DFT results

formula  symmetry  experiment  theory  remark  result
CuO  Cccm  CuO (tenorite, C2/c): density = 6.4 g/cm³  r2SCANh  -  calculated smallest direct gap 1.98 eV; mass per unit volume 6.81 g/cm3; energy above the convex hull of competing phases 83 meV per atom
Tl2MgMnF6  Fm-3m  -  hybrid DFT (HSE06)  -  calculated smallest direct gap 4.89 eV; calculated energy gap including spin-orbit interaction 4.61 eV
RbNaCeO3  P21/m  -  DFT (r2SCAN)  -  calculated smallest direct gap 2.52 eV
O5Ta2  #12  O5Ta2 (Amm2): band gap = 4.0 eV (powder, diffuse reflectance); O5Ta2 (phase not stated): band gap = 4.0 eV  GW (G₀W₀@r2SCAN)  -  calculated smallest direct gap 4.90 eV; VBM quasiparticle weight Z 0.75; quasiparticle weight at the conduction band minimum 0.81; calculated energy gap including spin-orbit interaction 4.18 eV; calculated SOC-corrected minimum direct gap 4.85 eV
CErN2NdO2  #156  -  hybrid DFT (HSE06)  4f levels left out  calculated smallest direct gap 5.09 eV
AsKMg  #129  -  GW (G₀W₀@r2SCAN)  -  calculated smallest direct gap 2.55 eV; VBM quasiparticle weight Z 0.76; quasiparticle weight at the conduction band minimum 0.79; calculated energy gap including spin-orbit interaction 2.43 eV; calculated SOC-corrected minimum direct gap 2.47 eV
Cs2PbCu2Br6  C2/m  -  hybrid DFT (HSE06)  -  calculated smallest direct gap 2.90 eV; calculated energy gap including spin-orbit interaction 2.46 eV; calculated SOC-corrected minimum direct gap 2.61 eV
C9H4Ag2N2O3  #15  -  hybrid DFT (HSE06)  -  calculated smallest direct gap 2.51 eV; calculated energy gap including spin-orbit interaction 2.49 eV